{"compound": "monolayer SnS2 on Nb(100)", "method": "r2SCAN+rVV10", "remark": "the sheet didn't stay whole", "unrelaxed work of separation [J/m²]": 9.561, "spacing [Å]": 1.005, "work function of the contact [eV]": 3.658, "change of vacuum level on adding the sheet [eV]": 1.633}
{"compound": "BaHAsO4·H2O", "space_group": "Pbca, no. 61", "method": "r²SCAN", "mean Bader charge (Ba) [e]": 1.70, "mean Bader charge (H) [e]": 0.63, "mean Bader charge (As) [e]": 2.80, "mean Bader charge (O) [e]": -1.28}
{"compound": "Ni3PdTe8", "space_group": "C2/m", "method": "r2SCAN+rVV10", "interband ε2 (0.5 eV)": 32, "interband ε2 (0.75 eV)": 34, "interband ε2 (1 eV)": 27, "interband ε2 (1.25 eV)": 28, "interband ε2 (1.5 eV)": 26, "interband ε2 (2 eV)": 17}
{"compound": "Nb1 W2", "space_group": "Cmmm, no. 65", "system": "at the lattice parameters of W2Re", "method": "PBEsol", "lowest optical phonon at the zone centre (negative if imaginary) [cm⁻¹]": 131.9}
{"compound": "In2 Pd3 Zn1", "space_group": "P4/mmm, no. 123", "method": "r²SCAN", "mean Bader basin volume (Pd) [Å³]": 17.9, "mean Bader basin volume (Zn) [Å³]": 11.9, "mean Bader basin volume (In) [Å³]": 15.9}
{"compound": "Al1 Ca3 N3", "space_group": "P21/c, no. 14", "system": "C substitutional on N (C(N)), 4e site (0.26, 0.62, 0.53)", "method": "r2SCAN with HSE06 band edges", "zero phonon line (electron capture at charge 0) [eV]": 1.93, "relaxation energy (electron capture at charge 0) [eV]": 0.56, "mean phonon energy (electron capture at charge 0) [meV]": 58, "lower bound on the Huang Rhys factor (electron capture at charge 0)": 9.7, "classical barrier to nonradiative capture (electron capture at charge 0) [eV]": 0.85, "emission peak if radiative (electron capture at charge 0) [eV]": 1.37}
{"compound": "tetragonal NdOBr(001) covered by cubic VN(100)", "method": "r2SCAN+rVV10 with HSE06 band edges", "remark": "this method failed a lab check: a barrier's change between two metals on one substrate; 4f levels left out", "electron barrier [eV]": 1.29, "hole barrier [eV]": 4.20}
{"compound": "Co6 Sc1 Sn6", "space_group": "P6/mmm, no. 191", "method": "r²SCAN", "states at the Fermi level per eV per atom of its element (Sc 3d)": 1.20, "states at the Fermi level per eV per atom of its element (Co 3d)": 0.79, "states at the Fermi level per eV per atom of its element (Sn 5s)": 0.033, "states at the Fermi level per eV per atom of its element (Sn 5p)": 0.17}
{"compound": "La2SnS5", "space_group": "Pbam", "system": "Er on La's site, in the growth that favours it most", "method": "r2SCAN with HSE06 band edges", "formation energy with Fermi level in mid gap [eV]": 0.44}
{"compound": "defect chalcopyrite zinc gallium telluride", "system": "antisite Te on the Zn sublattice (Te(Zn))", "method": "HSE06", "transition level above valence band (+2/+1) [eV]": 0.09, "transition level below conduction band (+2/+1) [eV]": 1.71, "transition level above valence band (+1/0) [eV]": 0.45, "transition level below conduction band (+1/0) [eV]": 1.35, "transition level above valence band (0/-1) [eV]": 1.31, "transition level below conduction band (0/-1) [eV]": 0.49}
{"compound": "Bi8Se9", "space_group": "R-3m", "system": "neutral Se vacancy, site 6c at 0 0 0.06, Se-rich", "method": "r2SCAN+rVV10", "unrelaxed formation energy [eV]": 2.16, "change of net moment [μB]": 0.0}
{"compound": "Ba3Pb5", "space_group": "Cmcm", "method": "r²SCAN", "absorption of a small sphere in water (400 to 700 nm) [μm²/μm³]": 16, "absorption of a small sphere in water (700 to 1350 nm) [μm²/μm³]": 4.5}
{"compound": "Ir3 La4", "space_group": "I-43d, no. 220", "method": "r²SCAN", "calculated band gap [eV]": 0.00}
{"compound": "HfNb3B4", "space_group": "Pmm2", "method": "r²SCAN", "field gradient Vzz (Hf) [×10²¹ V/m²]": -4.18, "field gradient's asymmetry (Hf)": 0.16, "quadrupole coupling size (Hf) [MHz]": 341, "highest NQR line (Hf) [MHz]": 72.9}
{"compound": "NiCu14Au", "space_group": "Amm2", "method": "r²SCAN", "states at the Fermi level [per eV per atom]": 0.33}
{"compound": "yttrium indate", "space_group": "P63cm, no. 185", "method": "PBE", "formation energy [eV/atom]": -2.56}
{"compound": "K3SmAs2S8", "space_group": "C2/c", "system": "on the r2SCAN+rVV10 structure", "method": "CAM-B3LYP", "remark": "4f levels left out", "calculated band gap [eV]": 5.57, "expt.": "band gap 2.2 eV (UV/vis/NIR spectroscopy)"}
{"compound": "Ge2 La1 Mn1 Sc1", "space_group": "I-4m2, no. 119", "method": "r²SCAN", "bulk modulus [GPa]": 77}
{"compound": "Ca4 S3 Se1", "space_group": "Pm-3m, no. 221", "method": "SCAN+rVV10", "calculated smallest direct gap [eV]": 2.694}
{"compound": "Al2 Mn1 Sc6", "space_group": "P-62m, no. 189", "method": "r²SCAN", "reflectance (450 nm) [%]": 46, "reflectance (550 nm) [%]": 45, "reflectance (633 nm) [%]": 48, "reflectance (650 nm) [%]": 49}
{"compound": "Bi2 Ga2 Zn1", "space_group": "P4/mbm, no. 127", "method": "r²SCAN", "states at the Fermi level [per eV per atom]": 0.47}
{"compound": "La1 Mo1 O6 Sr2", "space_group": "C2/m, no. 12", "method": "r2SCAN+U", "mean field temperature [K]": 30, "Curie Weiss temperature [K]": -29, "magnon bandwidth [meV]": 16, "fastest magnon speed [km/s]": 11}
{"compound": "Cd1 Cu2 O4", "space_group": "I41/amd, no. 141", "method": "r²SCAN", "highest polar longitudinal frequency [cm-1]": 698}
{"compound": "VPtGe", "space_group": "P21/m", "method": "r²SCAN", "sizes of spin moments (with spin-orbit coupling, V) [μB]": 1.42}